First-principles data

Task: estimate the HSE06 result for Hg3BeS4 (I-42m).
Answer: optical permittivity ε_opt 7.07, refractive index 2.66, birefringence Δn 0.035, reflectivity below the band gap 0.206 and optical polarizability 28.7 Å³ per formula unit

Q: What does LDA give for zincblende boron monophosphide (F-43m)?
A: The Γ-point TO mode frequency is 822 cm-1.
As measured, BP (F-43m) has a zone-centre TO phonon of 101.7 meV, or 820.3 cm⁻¹ (zincblende, 300 K).

Q: What does r2SCAN give for BaB2C2 (P4/mbm)?
A: The absorption cross section per unit volume of a small sphere in water from 400 to 700 nm is 15 μm²/μm³ and the absorption cross section per unit volume of a small sphere in water from 700 to 1350 nm is 6.1 μm²/μm³.

Task: estimate the r²SCAN with HSE06 band edges result for europium incorporated on the samarium sublattice in RbSmO2 (R-3m).
Answer: emission FWHM at 300 K for hole capture in charge state -1 0.58 eV

Q: What does r2SCAN give for ZrAuCuIn (F-43m)?
A: The calculated band gap Eg is 0.00 eV.

Q: What does HSE06+D3(BJ) give for neutral copper at an interstitial site in AsNbO4 (P-1) (36-atom simulation cell)?
A: The calculated maximum gap around the Fermi energy is 2.667 eV, the calculated occupied-unoccupied gap is 0.176 eV, the net μ_spin per cell is 1 Bohr magnetons and the largest single-site spin moment (m_max) is 0.289 Bohr magnetons.

Q: What does PBEsol give for ordered InP0.5As0.5 (P3m1)?
A: The DOS within ~0.4 eV of EF is 0.398 states/eV per atom and the relative energy taking the P-3m1 atomic ordering with 12% unlike-species pairs as zero is -0.927 meV per atom.

Task: estimate the r2SCAN result for a (201)-oriented surface of Ba2CuSi2O7 (P-421m) (O (out of SiO) termination above a half-occupied layer of O, a half-occupied layer of O, SiO, Si (out of SiO) and 2 Ba, from the bulk band edges).
Answer: surface electron affinity (EA) 4.81 eV

Q: What does r²SCAN+rVV10 give for the (01-12) surface of Ra3Lu4O9 (R-3)?
A: The surface electron affinity χ from a semilocal functional is 0.53 eV and the surface semilocal ionization energy is 4.07 eV.

Task: estimate the HISS result for Cr2Co (Fd-3m).
Answer: DOS within ~0.4 eV of EF 0.434 states/eV per atom

Task: estimate the PBEsol result for RuRh3Pt4 (P4/mmm) (on the lattice of RuRh3Al4).
Answer: DOS within ~0.2 eV of EF 1.297 states/eV per atom

Q: What does r2SCAN give for Ca2PdCu2 (Immm)?
A: The modulus of rigidity is 24.2 GPa, the Young's modulus E is 64.6 GPa, the Poisson's ratio ν is 0.33, the density ρ is 5.20 g/cc, the bulk modulus −V(∂P/∂V) is 62.1 GPa and the A^U is 1.5.

Task: estimate the r2SCAN result for a missing boron atom paired with beryllium incorporated on the boron sublattice in c-boron nitride (remark: Be_B–v_B(-3) may not be converged; Be_B–v_B can rearrange into a lower defect).
Answer: binding energy for Be(B)′ + v(B)′′ -> (Be(B)-v(B))′′′ (isolated defects minus complex) -1.12 eV

Q: What does r2SCAN give for HfIr3 (Pm-3m)?
A: The modulus of rigidity is 168 GPa, the Young's modulus E is 425 GPa, the Poisson's ratio ν is 0.26, the density ρ is 20.5 g/cc, the bulk modulus −V(∂P/∂V) is 301 GPa and the A^U is 0.63.
Experiment gives it a bulk modulus of 297.9 GPa (sound velocity).

Q: What does r²SCAN+rVV10 give for C9H5ClINO (P21/c)?
A: The formation energy per atom is 0.04 eV/atom.

Task: estimate the r²SCAN+rVV10 result for a film of Zn (0001) on Li2O (111).
Answer: interlayer distance at the interface 2.48 Å

Q: What does HSE06 give for a (110)-oriented surface of Zr5RhZn4 (P4/mmm) (t_film = 9.4 Å)?
A: The work function is 4.10 eV.

Q: What does r²SCAN+U give for TlNi3O6 (C2/m)?
A: The hole effective mass mh* at 11° to the [101] axis is 1.5 m_0, the m*h,b is 4.6 m_0 and the hole effective mass mh* at 4° to the [10−1] axis is 7.9 m_0.

Q: What does r²SCAN+rVV10 give for Pt2GeBi3 (Pm)?
A: The plasma energy ħω_p is 4.48 eV, the r.m.s. Fermi speed is 8.17 ×10⁵ m/s, the figure of merit ρ0λ is 20.6 ×10⁻¹⁶ Ω m², the min. plasma freq. is 3.53 eV, the Drude plasma energy (maximum over directions) is 5.03 eV and the figure of merit ρλ along the optimal transport axis is 15.9 ×10⁻¹⁶ Ω m².

Task: estimate the LAK result for sylvanite (AgAuTe4) (remark: without LO-TO splitting).
Answer: maximum zone-center phonon frequency (no LO-TO splitting) 168 cm-1
Experiment gives AgAuTe4 (P2/c) a highest zone-centre phonon of 158 cm⁻¹ (300 K, polarized Raman).

Q: What does r2SCAN give for a (11-24)-oriented surface of ScMo3N6 (P6322)?
A: The work function is 5.44 eV.

Task: estimate the r²SCAN+U result for Ag3MnF6 (P21/c).
Answer: volume per atom 13.8 Å3/atom

Q: What does r2SCAN give for a (001)-oriented surface of CaIr2B2 (Fddd) (Ir termination above CaB2)?
A: The surface formation energy is 2.08 J/m^2.

Q: What does r²SCAN+rVV10 give for Y8PtTe4Se3 (R-3m)?
A: The calculated electronic band gap Eg with SOC included is 0.00 eV.

Task: estimate the r²SCAN+D3(BJ)-ATM result for a sheet of GeAsSe (C2/m) (5 layers).
Answer: energy of cleavage 0.33 J/m^2

Task: estimate the r²SCAN+rVV10 with HSE06 band edges result for Mg on Al's site in Cu2Al2Te3Se (C2) (in the growth that favours it most).
Answer: energy of defect formation with the Fermi level at the gap centre 0.23 eV

Q: What does r²SCAN+rVV10 give for MgBr2·9H2O (C2/c)?
A: The C46 is -1.0 GPa.

Task: estimate the r2SCAN result for FePt8Zn2 (C2/m).
Answer: plasma energy ħω_p 3.43 eV, r.m.s. Fermi speed 2.81 ×10⁵ m/s, figure of merit ρ0λ 14.5 ×10⁻¹⁶ Ω m², min. plasma freq. 3.33 eV, Drude plasma energy (maximum over directions) 3.54 eV and figure of merit ρλ along the optimal transport axis 13.3 ×10⁻¹⁶ Ω m²

Task: estimate the r2SCAN result for TaPtSi (P-62m).
Answer: R(450 nm) 44 %, R(550 nm) 45 %, R(633 nm) 48 % and R(650 nm) 48 %

Task: estimate the N12 result for Ru3IrGeSi3 (R3).
Answer: DOS within ~0.2 eV of EF 0.629 states/eV per atom

Task: estimate the HSE06 result for SrMgAuGa (R3m).
Answer: DOS within ~0.2 eV of EF 0.487 states/eV per atom

Task: estimate the r2SCAN result for KNaCd3O4 (Cm).
Answer: energy above the convex hull 19 meV per atom, cohesive energy per atom 3.11 eV/atom and density ρ 5.12 g/cc